Computed values

At the GW (G₀W₀@LDA) level, carobbiite (KF) (+2% biaxial (001) strain at constant perpendicular cell length) shows a theoretical smallest direct gap of 9.960 eV. When unstrained KF (Fm-3m) is measured, the optical gap is 9.8 eV (lowest absorption peak).
According to GW (G₀W₀@PBE), YScGa2N4 [No. 99] (with the lattice vectors of YScIn2N4) has a theoretical smallest direct gap of 0.525 eV.
At the WC level, ordered In0.5Al0.5Sb [No. 115] ((001) biaxial strain, ε = -0.75%) shows a theoretical smallest direct gap of 0.470 eV.
At the HSE06@PBE level, ordered Al0.5Ga0.5N [No. 115] shows a theoretical smallest direct gap of 4.077 eV.
According to HSEsol, orthorhombic SiS2 [Ibam] (+3.6% uniaxial strain along [100]) has a theoretical smallest direct gap of 4.040 eV.
According to PBE, ScBO3 [No. 167] (with the lattice vectors of LuBO3) has a theoretical smallest direct gap of 3.571 eV.
According to BLYP, MgIn2GeN4 [I-4] has a theoretical smallest direct gap of 0.986 eV.
At the PBEsol level, GaAl2N3 [I4/mmm] (+3% uniaxial strain along [100]) shows a theoretical smallest direct gap of 2.878 eV. Experiment gives GaAl2N3 (alloy, P63mc) a band gap of 4.87 eV (film, optical transmittance and reflectance).